Simulation summary

When orthorhombic thulium orthoferrite is calculated with B3LYP (remark: 4f levels left out), the calculated electronic band gap is 3.55 eV. We ran DFT-r2SCAN on Ag5In in Amm2 and found that its calculated electronic band gap is 0.00 eV. When Ba<sub>4</sub>O<sub>10</sub>Ti<sub>3</sub> in Fmm2 is calculated with DFT-r2SCAN, the calculated electronic band gap is 2.75 eV. We ran RS-DDH on CsRbSe in F-43m and found that its calculated electronic band gap is 3.49 eV. We ran DFT-HSE06 on HoAgTe2 in P-421m (remark: 4f levels left out) and found that its calculated electronic band gap is 1.41 eV. When Mg<sub>4</sub>PoSe<sub>3</sub> in R3m is calculated with r2SCAN+rVV10, the calculated electronic band gap is 1.32 eV. We ran r2SCAN+rVV10 on CoFeTe4 in P2/m and found that its calculated electronic band gap is 0.00 eV. We ran DFT-PBEsol on BaFe<sub>2</sub>Ga<sub>5</sub> in Immm and found that its calculated electronic band gap is 0.00 eV. We ran DFT-HSE06 on Br<sub>2</sub>ISc<sub>2</sub> in C2/m and found that its calculated electronic band gap is 0.96 eV. When Ca<sub>4</sub>MgTe<sub>5</sub> in R-3m (at p = 1.5 GPa) is calculated with GW (G0W0@PBE), the calculated electronic band gap is 2.55 eV. We ran HISS on ordered Hg<sub>0.75</sub>Zn<sub>0.25</sub>Te in R3m and found that its calculated electronic band gap is 0.64 eV. When CeFrS<sub>2</sub> in P6<sub>3</sub>/mmc is calculated with DFT-HSE06, the calculated electronic band gap is 2.86 eV. When RbTl2WF6 in C2/m is calculated with DFT-HSE06, the calculated electronic band gap is 1.50 eV. We ran WC on Li<sub>2</sub>Se<sub>2</sub>Sr in P-3m1 and found that its calculated electronic band gap is 3.08 eV. When indium titanate in Pnma is calculated with DFT-HSE06, the calculated electronic band gap is 3.69 eV. We ran DFT-HSE06 on GaK<sub>4</sub>O<sub>8</sub>Sc<sub>3</sub> in R-3m and found that its calculated electronic band gap is 4.96 eV. Experimentally, unstrained BaPtSi3 (I4mm) has a band gap of 0 eV (a metal, no gap). When BaPtSi<sub>3</sub> in I4mm (biaxial ε<sub>∥</sub> = -1.5%, (001) plane) is calculated with rMS-RPBEl, the calculated electronic band gap is 0.00 eV. We ran DFT-HSE06 on Li2AlO2F in P-3m1 and found that its calculated electronic band gap is 8.79 eV. When Mo<sub>5</sub>Pd in P4/mmm (cell parameters taken from Ta<sub>5</sub>Pd) is calculated with WC, the calculated electronic band gap is 0.00 eV. When delafossite AgLuO<sub>2</sub> is calculated with GW (G0W0@r2SCAN), the calculated electronic band gap is 3.94 eV. When Fe<sub>2</sub>Mn in Cmcm is calculated with DFT (LDA), the calculated electronic band gap is 0.00 eV. In the lab, Ga2Se3 (Cc) shows a band gap of 2.04 eV (β, 77 K, indirect, electroabsorption). We ran PBE0 on β-digallium triselenide in Cc (at the r2SCAN geometry) and found that its calculated electronic band gap is 2.75 eV. When Se<sub>5</sub>Sn<sub>6</sub>Te in C2/m is calculated with r2SCAN+SOC (remark: doubtful: the gap is so narrow that the bands may be crossed or inverted), the calculated electronic band gap is 0.13 eV. We ran DFT-HSE06 on Na2ZnSiSe4 in I-42m and found that its calculated electronic band gap is 3.05 eV. When KBe4As3 in P4/mmm is calculated with r2SCANh, the calculated electronic band gap is 1.22 eV. We ran GW (G0W0@PBE) on the (11-20) surface of CuS<sub>2</sub>Y in P3m1 (film 5.8 angstroms in thickness) and found that its calculated electronic band gap is 2.65 eV. We ran DFT-HSE06 on Ni<sub>5</sub>Pt<sub>6</sub>Si in Cmmm and found that its calculated electronic band gap is 0.00 eV. We ran DFT-HSE06 on F<sub>2</sub>O<sub>6</sub>Rb in C2/m and found that its calculated electronic band gap is 0.09 eV. We ran DFT-HSE06 on GaHoI<sub>6</sub>Rb<sub>2</sub> in R-3 (remark: 4f levels left out) and found that its calculated electronic band gap is 3.35 eV. We ran DFT-HSE06 on Ba3MgNp2O9 in P-3m1 and found that its calculated electronic band gap is 2.61 eV. When CsI<sub>4</sub>Na<sub>2</sub>Rb in P2/m is calculated with DFT-HSE06, the calculated electronic band gap is 4.65 eV. When Ge<sub>6</sub>Mn<sub>4</sub>Y in I-42m is calculated with DFT-r2SCAN, the calculated electronic band gap is 0.00 eV.